First-principles data

crystal	space group	case	functional	result	observed
LaCo2B2	I4/mmm	+3% uniaxial strain along [001]	DFT (r2SCAN)	(ρλ)_c 12.31 10⁻¹⁶ Ω m²; strain energy 5.830 meV per atom; uniaxial stress σ (positive in tension) 4.695 GPa	-
dibarium nitride (Ba$_{2}$N)	R$\bar{3}$m, rhombohedral	+1% (0001) biaxial strain	DFT (PBEsol)	DOS near E$_{F}$ (about ±0.2 eV) 0.660 states/eV per atom; average v$_{F}$ 2.768 10⁵ m/s; ħω_p (directional average) 2.186 eV; in-plane Drude plasma frequency 2.563 eV; unscreened plasma frequency along c 1.094 eV; direction-averaged resistivity scaling figure of merit (ρ$_{0λ}$) 30.43 10⁻¹⁶ Ω m²	-
fcc iridium	-	at p = 12 GPa	DFT (PBE)	DOS near E$_{F}$ (about ±0.2 eV) 0.919 states/eV per atom; average v$_{F}$ 7.889 10⁵ m/s	-
intermetallic CsSrBi$_{6}$	R$\bar{3}$m, rhombohedral	-	DFT (r2SCAN)	V/N 38.5 Å^3/atom	-
As$_{2}$GeLi$_{2}$	C2/c, monoclinic	-	hybrid DFT (HSE06)	calculated bandgap energy 0.31 eV	-
NiS2	P21/c	no spin	r²SCAN+rVV10	V/N 16.5 Å^3/atom	NiS2 (Pa-3): volume = 15.33 Å³/atom (diffraction)
In$_{3}$S$_{2}$Se	Cm, monoclinic	-	r²SCAN+rVV10	density 4.92 g/cc; formation energy with respect to competing phases 11 meV per atom; E$_{coh}$ 3.48 eV per atom	-
Pt3Au4Sn7	R-3m	-	r²SCAN+rVV10	density 12.16 g/cc; formation energy with respect to competing phases 33 meV per atom; E$_{coh}$ 4.44 eV per atom; density of states at the Fermi energy 0.39 per eV per atom	-
KBa$_{4}$Bi$_{3}$O (potassium barium bismuth oxide)	I4/mcm, tetragonal	-	hybrid DFT (HSE06)	calculated bandgap energy 1.32 eV	-
Y2InAl	Fm-3m	-	DFT (r2SCAN)	V/N 25.0 Å^3/atom	-
α-GeTe	R3m	+1% biaxial strain in the (0001) plane	DFT (PBEsol)	G$_{H}$ 30.21 GPa; E$_{VRH}$ 73.16 GPa; C11 101.1 GPa; C12 16.85 GPa; C13 24.72 GPa	unstrained GeTe (R3m): shear modulus = 23.4 GPa (ultrasonic pulse-echo time of flight), Young's modulus = 50.9 GPa (resonant ultrasound spectroscopy at room temperature)
CN$_{3}$NbTi$_{3}$	P4mm, tetragonal	lattice parameters set to Ti$_{3}$HfCN$_{3}$ values	DFT (PBEsol)	calculated bandgap energy 0.00 eV	-
CrNp$_{2}$VO$_{6}$ (chromium neptunium vanadium oxide)	P2$_{1}$/c, monoclinic	-	DFT (r2SCAN)	maximum local magnetic moment 3.27 μ_B; volume magnetization μ$_{0M}$ 0.70 T; energy of the lowest non-ferromagnetic order relative to the ferromagnetic state -61 meV per magnetic atom	-
MgSiO2(OH)2	P21/c	-	r²SCAN+rVV10	magnetization M 0.00 μ_B/atom	-
Br$_{5}$Cd$_{2}$Cs$_{3}$I$_{2}$	I4/mmm, tetragonal	-	hybrid DFT (HSE06)	calculated bandgap energy 2.48 eV	-
Na3As-type lithium phosphide	-	+1.5% (11$\bar{2}$0) biaxial strain	PET-OMat-S (machine-learned potential)	V/N 15.0 Å^3/atom	unstrained Li3P (P63/mmc): volume = 14.63 Å³/atom (167 K, diffraction)
LiRuO2	Pnnm	double counting: following, kelvin: 600	PBEsol+DMFT at 600 K	relative DMFT spectral weight of the magnetic ions at the poorer gap edge (taken as 0 for no gap or a gap set by a wide band) 0.0 %	-
GeSiW$_{2}$	P$\bar{6}$m2, hexagonal	-	DFT (r2SCAN)	elastic Debye temperature θ$_{D}$ 406.4 K	-
intermetallic Na$_{2}$BaPt	Cmcm, orthorhombic	-	DFT (r2SCAN)	solar absorptivity of a planar surface 46 %; Q$_{LSP}$ (−ε′/ε″) at 633 nm 0.63; reflectance R at λ = 633 nm 56 %; daylight transmittance at a film thickness of 10 nm 56 %; polarization-dependent reflectance difference (633 nm) 33 points; E$_{p}$,mid/E$_{p}$,max of the three principal plasma energies 0.86	-
ZrCrN2	P4/mmm	-	TPSS	DOS near E$_{F}$ (about ±0.4 eV) 0.347 states/eV per atom; DOS spin polarization near E$_{F}$ 21.09 %; maximum spin magnetic moment on a single atom 2.796 μ_B	-
fcc aluminum	-	-1.5% (001) biaxial strain	PET-MAD-S 1.6 (machine-learned potential)	strain energy 2.534 meV per atom; average in-plane stress (tensile positive) -1.812 GPa	-
CrB-type vanadium monoboride	-	-	DFT (PBE)	V/N 9.1 Å^3/atom	volume = 9.16 Å³/atom (295 K, diffraction)
PbSn$_{2}$Cl$_{6}$ (lead tin chloride)	Pnma, orthorhombic	-	hybrid DFT (HSE06)	calculated E$_{g}$ (direct) 4.22 eV	-
K$_{2}$CoO$_{3}$ (potassium cobalt oxide)	Cmcm, orthorhombic	double counting: fixed, kelvin: 600	PBEsol+DMFT at 600 K with a fixed double counting, paramagnetic	PM-state E$_{gap}$ (DMFT) 0.0 eV; mass renormalisation factor within DMFT 3.8; DMFT electronic specific heat coefficient per formula unit 45.8 mJ/(mol K²); largest persistent on-site moment along one axis in the paramagnetic DMFT solution 1.3 μ_B; maximum root-mean-square z component of the instantaneous local moment in DMFT 1.78 μ_B	-